Calculated properties

Calculations on Sr5In3 in I4/mcm with r²SCAN+rVV10 yield a ħω_p (largest principal component) of 2.11 eV and a difference between the maximum and minimum plasma frequencies of 0.15 eV. With r²SCAN, we obtain for NaMn2SbSe in P4mm a heat of formation of -0.68 eV/atom. Calculations on Al5C3N in P63/mmc with r²SCAN yield an average volume per atom of 11.1 Å3/atom. In the lab, Al5C3N (P63mc) shows a volume of 11.22 Å³/atom (diffraction). With LDA, we obtain for the (11-20) surface of In2AlSb3 in P3m1 (6.8 Å film) a surface ionisation energy of 4.83 eV. Calculations on fcc copper (+1.6% biaxial strain in the (001) plane, other dimensions held) with PBEsol yield a density of electronic states g(E) within roughly 0.2 eV on either side of the Fermi level of 0.301 states/eV per atom, a ⟨vF⟩ of 10.89 10⁵ m/s, an energy relative to the unstrained structure of 5.579 meV per atom and a ⟨σ∥⟩ (tension positive) of 5.083 GPa. With PBEsol, we obtain for In2AlN3 in Imm2 a minimum optical phonon frequency ω_min at the Γ point (imaginary modes negative) of 108.3 cm⁻¹, a mean phonon thermal conductivity κph at a temperature of 300 K of 64.16 W/(m·K) and an orientation-averaged phonon thermal conductivity at 300 K for isotopically pure material of 64.85 W/(m·K). Calculations on Pd4AgInSi in P4/mmm with r²SCAN yield an average volume per atom of 16.0 Å3/atom. With r²SCAN, we obtain for ThMn2Cu2 in I4/mmm a heat of formation of -0.06 eV/atom. With r²SCAN, we obtain for barium metasilicate in R-3m a density of 5.98 g/cm³, an energy above the convex hull of competing phases of 256 meV per atom and a cohesive energy of 6.03 eV/atom. Experiment gives BaSiO3 (P212121) a density of 4.4 g/cm³. With r²SCAN, we obtain for K2WTcO6 in Fm-3m a density of 6.26 g/cm³ and a cohesive energy of 5.45 eV/atom. Calculations on YNiSb in F-43m (+3% uniaxial strain along [001], other dimensions held) with PBEsol yield an average nearest-neighbour interatomic distance of 2.743 Å, a shortest Sb–X distance (X in the first shell) of 2.743 Å and a longest Sb bond length in the first coordination shell of 2.743 Å. Calculations on β-K2SO4-type Cs2SeO4 in Pnma with r²SCAN+rVV10 yield a density of 4.60 g/cm³, an energy above the convex hull of competing phases of -184 meV per atom and a cohesive energy of 3.86 eV/atom. Experiment gives it a density of 4.4528 g/cm³ (293 K). Calculations on zinc blende boron monophosphide with HSE06 yield a calculated band gap of 2.16 eV. In experiments on BP (F-43m), the band gap is 2.1 eV (indirect). With LDA, we obtain for W2MoCrC4 in Pmm2 (Pmm2 order with 22% unlike pairs) a density of electronic states g(E) within roughly 0.4 eV on either side of the Fermi level of 0.243 states/eV per atom. Calculations on γ-copper monobromide in F-43m (at 1 GPa) with PBE yield an average volume per atom of 23.0 Å3/atom. Experiment gives CuBr (F-43m) at ambient pressure a volume of 23.09 Å³/atom (diffraction). With r²SCAN, we obtain for LuNiBe2Si in I4mm a density of 6.96 g/cm³, an energy above the convex hull of competing phases of 163 meV per atom, a cohesive energy of 4.66 eV/atom and a N(EF) of 0.37 per eV per atom.